DFT results

compound	symmetry	theory	theoretical band gap [eV]	experimental value
Ba2ZnTeO6	#225	hybrid DFT (HSE06)	2.62	Ba2ZnTeO6 (12-layer polytype, R-3m): band gap = 3.52 eV (powder, UV-visible absorption)